According to EAM (force field), Fe2CoPt6Ni3 (space group C2/m) has a transverse speed of sound in a polycrystal of 1.857 km/s and an elastic Debye temperature of 267.4 K. At the PET-MAD-S 1.6 (machine-learned potential) level, Fr2Rb6Te3Se (space group Fmm2) shows a transverse speed of sound in a polycrystal of 1.165 km/s and an elastic Debye temperature of 104.2 K. According to HSE06 hybrid DFT, yttrium disilicide (YSi2) (space group No. 12) has a transverse speed of sound in a polycrystal of 3.894 km/s and an elastic Debye temperature of 476.3 K. According to r2SCAN meta-GGA, Al6As5Se (space group C2/m) has a transverse speed of sound in a polycrystal of 3.605 km/s and an elastic Debye temperature of 450.5 K. At the DFT (PBEsol) level, Sr2Ag2CoO2S2 (space group I4/mmm) shows a transverse speed of sound in a polycrystal of 2.443 km/s and an elastic Debye temperature of 320.4 K. According to PET-OMat-S (machine-learned potential), CoRuNiGa3 (space group No. 139) has a transverse speed of sound in a polycrystal of 2.678 km/s and an elastic Debye temperature of 382.0 K. According to HSEsol, Y4BSe2S (space group No. 65) has a transverse speed of sound in a polycrystal of 3.348 km/s and an elastic Debye temperature of 395.4 K. According to HSE06 hybrid DFT, chromium disilicide (CrSi2) (space group No. 123) (remark: not the ground state) has a transverse speed of sound in a polycrystal of 4.968 km/s and an elastic Debye temperature of 687.3 K. Experiment gives CrSi2 (P6222) a Debye temperature of 793 K (single crystal, from elastic constants, from the single-crystal elastic constants of Nakamura). According to DFT (PBEsol), Tl2Ga3P3S3 (space group Pm) has a transverse speed of sound in a polycrystal of 1.879 km/s and an elastic Debye temperature of 219.2 K. At the DFT (PBEsol) level, LaAlS2 (space group No. 11) shows a transverse speed of sound in a polycrystal of 3.139 km/s and an elastic Debye temperature of 377.1 K. At the PET-OMat-S (machine-learned potential) level, EuHg (space group No. 166) (remark: doubtful: it relaxed to a cell whose proportions differ from the given one's by over 8%) shows a transverse speed of sound in a polycrystal of 1.042 km/s and an elastic Debye temperature of 106.9 K. At the PET-OMAD-S+D3(BJ) (machine-learned potential) level, Sr4Br3Cl5 (space group Pm) shows a transverse speed of sound in a polycrystal of 1.742 km/s and an elastic Debye temperature of 188.0 K. At the PET-OMat-S (machine-learned potential) level, Ca2Mg2Au4AlGa (space group No. 21) shows a transverse speed of sound in a polycrystal of 1.369 km/s and an elastic Debye temperature of 165.0 K. According to r2SCAN meta-GGA, ScPb2NbO6 (space group No. 38) has a transverse speed of sound in a polycrystal of 2.562 km/s and an elastic Debye temperature of 353.3 K. At the DFT (PBEsol) level, Rb2Se5 (space group No. 12) shows a transverse speed of sound in a polycrystal of 1.527 km/s and an elastic Debye temperature of 162.9 K. At the HSE06 hybrid DFT level, MoRh2 (space group No. 71) shows a transverse speed of sound in a polycrystal of 3.430 km/s and an elastic Debye temperature of 473.0 K. At the HSE06 hybrid DFT level, lutetium monogermanide (LuGe) (space group No. 63) (in the YGe lattice) shows a transverse speed of sound in a polycrystal of 2.276 km/s and an elastic Debye temperature of 264.8 K. According to MACE-MPA-0 (machine-learned potential), Mg3Zn3S5Se (space group P1) has a transverse speed of sound in a polycrystal of 2.759 km/s and an elastic Debye temperature of 327.2 K. At the r2SCAN meta-GGA level, MgCd3HgSeTe4 (space group P1) shows a transverse speed of sound in a polycrystal of 1.583 km/s and an elastic Debye temperature of 164.2 K. According to DFT (PBEsol), TiV2Mo (space group No. 71) has a transverse speed of sound in a polycrystal of 2.882 km/s and an elastic Debye temperature of 397.7 K. At the PET-OMat-S (machine-learned potential) level, MgZn3Si2S8 (space group No. 166) shows a transverse speed of sound in a polycrystal of 3.185 km/s and an elastic Debye temperature of 401.1 K. At the PET-MAD-S 1.6 (machine-learned potential) level, Ta3Nb5AlGaGe2 (space group No. 1) shows a transverse speed of sound in a polycrystal of 3.119 km/s and an elastic Debye temperature of 401.6 K. According to DFT (PBEsol), Fr3CsBrCl3 (space group No. 38) has a transverse speed of sound in a polycrystal of 1.140 km/s and an elastic Debye temperature of 107.3 K. According to MACE-MPA-0 (machine-learned potential), Ti6Mn3Tl2In (space group Cmmm) has a transverse speed of sound in a polycrystal of 1.862 km/s and an elastic Debye temperature of 245.2 K.